The ionization potential of the Y atom is 6.22 eV. Zr has an ionization potential of 6.63 eV. What is the ionization potential of Nb? It is 6.76 eV. Tables give the ionization potential of Mo as 7.09 eV. The ionization potential of Tc is 7.12 eV. The measured ionization potential of Ru is 7.36 eV. The ionization potential of Rh is 7.46 eV. In the gas phase, Pd has an ionization potential of 8.34 eV as a free atom. The element Ag has an ionization potential of 7.58 eV. The ionization potential of Cd is 8.99 eV.